Simulation summary

Task: estimate the r2SCAN meta-GGA result for La2Pd4Al3Si (lanthanum palladium aluminum silicide) in P-4m2, #115.
Answer: lattice parameter a 4.384 Å, c lattice constant 10.08 Å, density ρ 6.965 g cm⁻³ and mean nearest-neighbour (NN) spacing 2.676 Å

Q: What does r2SCAN meta-GGA give for intermetallic AuCu in Pmma, #51?
A: The lattice parameter a is 4.493 Å, the cell parameter along the b axis is 2.833 Å and the c lattice constant is 4.568 Å.

Q: What does r2SCAN+D3(BJ) give for PdNb2Se6 in C2/m (-1% biaxial strain in the (100) plane)?
A: The lattice parameter a is 12.53 Å, the cell parameter along the b axis is 3.347 Å, the c lattice constant is 10.34 Å, the density ρ is 6.503 g cm⁻³, the mean nearest-neighbour (NN) spacing is 2.523 Å and the shortest Se–X distance (X in the first shell) is 2.449 Å.

Task: estimate the r2SCAN meta-GGA result for intermetallic Nb9Fe2Ru in C2/m, #12.
Answer: lattice parameter a 9.036 Å, cell parameter along the b axis 6.374 Å, c lattice constant 7.122 Å, density ρ 8.950 g cm⁻³, mean nearest-neighbour (NN) spacing 2.743 Å and lattice angle β of the conventional cell 108.4 deg

Q: What does HSE06 hybrid DFT give for β-Co2As2O7 in C2/m, #12 (at 15 GPa) (remark: doubtful: two programs disagree under PBEsol)?
A: The lattice parameter a is 6.330 Å, the shortest O–X distance (X in the first shell) is 1.655 Å and the longest O–X distance (X = first-shell neighbor) is 1.684 Å.

Q: What does r2SCAN meta-GGA give for Ag substituting for Mg in Mg4IrCu in I422 (1 in 32)?
A: The lattice parameter a is 6.329 Å, the c lattice constant is 5.367 Å, the doped-site bond distance d_avg, averaged over the 15 nearest neighbours is 3.115 Å and the change in average atomic volume is -0.324 %.

Q: What does HSEsol give for Co2Si (cobalt silicide) in Pnma, #62?
A: The lattice parameter a is 4.796 Å, the cell parameter along the b axis is 3.755 Å and the c lattice constant is 7.001 Å.
Experiment gives it a = 4.906, b = 3.729, c = 7.09 Å (powder, Guinier X-ray diffraction, on the paper's own axes).

Q: What does r2SCAN meta-GGA give for Pt substituting for Al (site 2 of 2) in D022 TiAl3 in I4/mmm (1 in 27)?
A: The lattice parameter a is 3.828 Å, the c lattice constant is 8.528 Å, the doped-site bond distance d_avg, averaged over the 12 nearest neighbours is 2.778 Å and the change in average atomic volume is -0.188 %.

Q: What does r2SCAN meta-GGA give for MoRuCo in Amm2 (-0.5% biaxial strain in the (001) plane)?
A: The lattice parameter a is 4.203 Å, the cell parameter along the b axis is 2.657 Å, the c lattice constant is 13.93 Å, the density ρ is 10.93 g cm⁻³, the mean nearest-neighbour (NN) spacing is 2.567 Å and the shortest Mo–X distance (X in the first shell) is 2.557 Å.

Task: estimate the DFT (PBEsol) result for BiSbTeSe2 in R3m.
Answer: lattice parameter a 4.157 Å and c lattice constant 29.015 Å
Experiment gives it a = 4.16, c = 29.41 Å (powder XRD of crushed crystals).

Task: estimate the HSE06 hybrid DFT result for a sheet of Ca2PbBr6.
Answer: lattice parameter a 4.336 Å, cell parameter along the b axis 22.70 Å and thickness excluding van der Waals radii 3.233 Å

Task: estimate the DFT (PBEsol) result for Sb substituting for Si in SiBi3S6 in Cmc21 (1 in 4).
Answer: lattice parameter a 10.94 Å, cell parameter along the b axis 13.74 Å, c lattice constant 6.544 Å, doped-site bond distance d_avg, averaged over the 4 nearest neighbours 2.660 Å and change in average atomic volume 0.478 %

Task: estimate the r2SCAN meta-GGA result for Sc4GaAl2N7 in Cm.
Answer: lattice parameter a 13.47 Å, cell parameter along the b axis 3.071 Å and c lattice constant 7.537 Å

Q: What does r2SCAN meta-GGA give for Sc2YB2N5 in R3m (at 1.5 GPa)?
A: The lattice parameter a is 2.903 Å, the c lattice constant is 44.53 Å, the density ρ is 4.147 g cm⁻³, the mean nearest-neighbour (NN) spacing is 1.959 Å and the mean distance d_avg of the 3 nearest atoms from the Y site is 2.237 Å.

Q: What does DFT (PBEsol) give for Sn substituting for Si (site 1 of 4) in SiO2 in P1 (1 in 16)?
A: The lattice parameter a is 4.967 Å, the cell parameter along the b axis is 7.179 Å, the c lattice constant is 7.190 Å, the doped-site bond distance d_avg, averaged over the 4 nearest neighbours is 1.927 Å and the change in average atomic volume is 2.337 %.

Task: estimate the r2SCAN meta-GGA result for ScTiP2 (scandium titanium phosphide) in R-3m, #166 (at 5 GPa).
Answer: lattice parameter a 3.574 Å, c lattice constant 17.70 Å, density ρ 3.937 g cm⁻³, mean nearest-neighbour (NN) spacing 2.513 Å, shortest Sc–X distance (X in the first shell) 2.586 Å and longest Sc–X distance (X = first-shell neighbor) 2.586 Å

Task: estimate the r2SCAN meta-GGA result for nitrogen-site oxygen (next to 3 Nb and 3 Ta) in Ta2Nb3CN4 in P-6m2, #187 (1 in 16).
Answer: lattice parameter a 2.965 Å, c lattice constant 14.39 Å, doped-site bond distance d_avg, averaged over the 6 nearest neighbours 2.269 Å and change in average atomic volume 0.105 %

Task: estimate the HSE06+D3 result for Bi2OS2 in P4/nmm, #129 (+3% biaxial strain in the (001) plane).
Answer: lattice parameter a 4.045 Å, c lattice constant 13.65 Å, density ρ 7.405 g cm⁻³, mean nearest-neighbour (NN) spacing 2.509 Å, shortest O–X distance (X in the first shell) 2.355 Å and longest O–X distance (X = first-shell neighbor) 2.355 Å
As measured, unstrained Bi2OS2 (P4/nmm) has a = 3.961, c = 13.808 Å (powder XRD).

Task: estimate the HSE06+D3 result for Hf4SnS3Se7 in P3m1 (+0.8% uniaxial strain along [1-100]).
Answer: lattice parameter a 3.732 Å, c lattice constant 31.26 Å, density ρ 6.557 g cm⁻³, mean nearest-neighbour (NN) spacing 2.617 Å, shortest S–X distance (X in the first shell) 2.541 Å and longest S–X distance (X = first-shell neighbor) 2.592 Å

Task: estimate the r2SCAN meta-GGA result for Rb2CaMgSb2 in P-4m2.
Answer: lattice parameter a 5.124 Å, c lattice constant 8.580 Å, density ρ 3.530 g cm⁻³, mean nearest-neighbour (NN) spacing 3.319 Å and average bond length from Rb to its 9 closest atoms 3.927 Å

Q: What does r2SCAN meta-GGA give for titanium-site niobium in intermetallic Ti2Rh in I4/mmm, #139 (5.56% Nb)?
A: The lattice parameter a is 3.054 Å, the c lattice constant is 9.835 Å, the doped-site bond distance d_avg, averaged over the 14 nearest neighbours is 2.906 Å and the change in average atomic volume is 0.540 %.

Q: What does rev-vdW-DF2 give for zinc-blende GaAs in F-43m?
A: The lattice parameter a is 5.713 Å.
Experiment gives it a = 5.65 Å (unstrained).

Q: What does r2SCAN meta-GGA give for Hf3Si2 (hafnium silicide) in P4/mbm, #127?
A: The lattice parameter a is 6.999 Å, the c lattice constant is 3.661 Å, the density ρ is 10.96 g cm⁻³, the mean nearest-neighbour (NN) spacing is 2.621 Å and the minimum distance between any two atoms is 2.448 Å.
Measurements on Hf3Si2 (P4/mbm) find a = 6.988, c = 3.675 Å (X-ray diffraction) and a density of 10.92 g/cm³ (U3Si2 type).

Task: estimate the r2SCAN meta-GGA result for ScPd4CuGa2 in P4/mmm.
Answer: lattice parameter a 4.380 Å and c lattice constant 6.190 Å